Calculated properties

## RhMoV₂ (#123)
MACE-MPA-0 (machine-learned potential) results
lowest zone-centre optic mode frequency (negative when imaginary): 117.4 1/cm

## glassy Hf-Lu-Si-O-N (cation ratio Hf:Lu:Si = 55:40:5, N/(N+O) = 0.5)
r²SCAN+rVV10 results
remark: a learned potential made the glass
average Born effective charge of Hf: 4.60 e
average Born effective charge of Lu: 3.67 e
average Born effective charge of N: -3.16 e
average Born effective charge of O: -2.61 e
average Born effective charge of Si: 3.26 e

## SnTiSc (#129)
DFT-r2SCAN results
stiffness matrix element C11: 117 GPa
stiffness matrix element C12: 92.8 GPa
stiffness matrix element C13: 45.8 GPa
stiffness matrix element C33: 186 GPa
stiffness matrix element C44: 43.8 GPa
stiffness matrix element C66: 90.3 GPa

## Ca₂NaN (#164)
r²SCAN+rVV10 results
density: 1.83 g/cc
decomposition energy ΔEd (compound minus competing phases): 12 meV per atom
cohesive energy: 3.28 eV atom⁻¹
density of states at the Fermi level: 0.32 per eV per atom

## glassy GaZnInSnOx (Ga:Zn:In:Sn = 66:18:8:8)
r²SCAN+rVV10 results
remark: a learned potential made the glass
high-frequency relative permittivity (ε∞): 3.82
static dielectric constant κ: 12.8

## Cu2SiTe3 (Cc), at 300 K
r²SCAN+rVV10 results
frequency at 50% cumulative lattice thermal conductivity: 31 1/cm
frequency at 90% cumulative lattice thermal conductivity: 79 1/cm

## RuSc₂GeSi (010) (#12), 8.1 Å thin film
DFT-r2SCAN results
vacuum work function: 4.03 eV

## MnSi (#123)
DFT-r2SCAN results
B0: 141 GPa
measured: MnSi (P213): bulk modulus 164 GPa

## CsNaThI6 (P-31c)
r²SCAN+rVV10 results
hull distance: 52 meV per atom
cohesive energy: 3.37 eV atom⁻¹
density: 4.24 g/cc
formation energy per atom including spin-orbit coupling: -1.471 eV atom⁻¹

## RbLiHgTe2 (I-4m2)
r²SCAN with spin–orbit coupling results
ΔSO: 0.75 eV
spin splitting ΔEVB: 0.00 meV
conduction-band spin splitting: 0.00 meV
k-linear conduction-band spin-splitting coefficient: 0.26 eV Å

## Zn₂MgS₃ (#44), Zn antisite on the S site, crystallographic site 4d, (x, y, z) = (0, 0.17, 0.26)
r²SCAN with HSE06 band edges results
remark: further charges may be stable
unpaired-spin count for q = +2: 0.00
unpaired-spin count for q = +1: 1
unpaired-spin count for q = 0: 0.00
unpaired-spin count for q = -1: 1

## CuHg2GaS4 (I-4)
DFT-PBEsol results
ΔHf: -0.41 eV atom⁻¹

## Ga₂MgBa₂ (#12)
DFT-r2SCAN results
average volume per atom: 31.7 Å³/atom

## TiIn₃Y₃S₈ (#166), Se-for-S substitution (5-fold site), substituted fraction x = 1/16
HSEsol results
calculated widest band gap in the vicinity of the Fermi level: 0.467 eV
calculated E_gap (HOMO-LUMO): 0.467 eV

## Hf₂N₂S (#164), F-for-S substitution, optimal growth conditions for forming the defect
r²SCAN with HSE06 band edges results
E_form (EF at midgap): 0.43 eV

## ScLi₂RbSb₂ (#164)
DFT-r2SCAN results
Eg (r2SCAN, no SOC): 0.64 eV

## GaAl4N2P3 (I-4m2)
DFT-HSE06 results
calculated widest band gap in the vicinity of the Fermi level: 0.571 eV
calculated E_gap (HOMO-LUMO): 0.571 eV

## Zn₃Pd₂Ca₃ (#63)
DFT-r2SCAN results
reflectance (λ = 450 nm): 60 %
reflectance (λ = 550 nm): 65 %
reflectance (λ = 633 nm): 66 %
reflectance (λ = 650 nm): 66 %

## Ga2Te3 (I41md)
TPSS results
direction-averaged hole mass mh (harmonic mean): 0.337 m0
median photon energy of the optical transitions: 4.122 eV
measured: Ga2Te3 (α, cubic, F-43m): hole mass 0.23 m_e

## Hf3RhIr2 (P4/mmm)
DFT-r2SCAN results
stiffness matrix element C11: 263 GPa
stiffness matrix element C12: 227 GPa
stiffness matrix element C13: 144 GPa
stiffness matrix element C33: 333 GPa
stiffness matrix element C44: 62.5 GPa
stiffness matrix element C66: 64.1 GPa

## ZnZr₃ (#223)
DFT-r2SCAN results
D(EF): 0.93 per eV per atom

## AlMg₃ (#221)
DFT (LDA) results
calculated electronic band gap: 0.00 eV

## ZnLiNaSe₂ (010) (#12), 8.1 Å thin film
DFT-HSE06 results
calculated minimum direct band gap: 2.799 eV

## Sn₃TiS₅Se₃ (#156)
rVV10 results
remark: doubtful: the gap is so narrow that the bands may be inverted
average electron effective mass: 0.51 m0

## Cu₂PdFe (#99), +2% strain along the [100] axis, no transverse cell relaxation
DFT-r2SCAN results
lowest zone-centre optic mode frequency (negative when imaginary): 111.3 1/cm

## ZrSc₂O (#65)
DFT-r2SCAN results
γ (most stable face and termination): 1.30 J m-2
work function ϕ of the energetically favoured termination of the easiest-to-form crystal face: 3.53 eV

## GaCuSeS (#9)
DFT-r2SCAN results
band center of the strongest IR absorption: 340 1/cm
highest infrared intensity among the vibrational modes: 215 km/mol
total integrated IR intensity: 820 km/mol
maximum polar-mode LO frequency ωLO: 367 1/cm

## BiIn₂Ba (#123)
r²SCAN+rVV10 results
bare intraband plasma frequency ħω_p: 5.27 eV
lowest unscreened intraband plasma energy over electric-field directions: 5.19 eV
first (lowest) plasmon energy: 10.63 eV
LSPR quality factor −ε′/ε″ (λ = 633 nm): 0.76
solar absorptivity of the opaque material: 28 %
T_lum (film thickness 10 nm): 27 %

## Ta6Ni16Ge7 (Fm-3m)
DFT-r2SCAN results
EFG Vzz (Ta): 9.89 ×10²¹ V/m²
Ta quadrupolar asymmetry parameter ηQ: 0.00
modulus of the tantalum nuclear quadrupole coupling e²Qq/h: 758 MHz
highest Ta NQR frequency: 162 MHz

## Nd3SrN (Pm-3m)
DFT-r2SCAN results
remark: doubtful: the run may have ended in a false, metastable or unconverged electronic or spin state
density of electronic states g(E) within roughly 0.2 eV on either side of the Fermi level: 3.879 states/eV per atom
degree of spin polarisation around EF: 86.67 %
maximum spin magnetic moment on a single atom: 3.206 Bohr magnetons

## MoWLaSi₂C (#47)
DFT-r2SCAN results
EFG Vzz (Mo): 16.0 ×10²¹ V/m²
Mo quadrupolar asymmetry parameter ηQ: 0.44
modulus of the molybdenum nuclear quadrupole coupling e²Qq/h: 8.49 MHz
highest Mo NQR frequency: 2.46 MHz
EFG Vzz (Si): 1.95 ×10²¹ V/m²
Si quadrupolar asymmetry parameter ηQ: 0.09

## Cs2HgPu3O12 (P-1)
r²SCAN+U results
total spin moment (SOC included): 3.80 μB per formula unit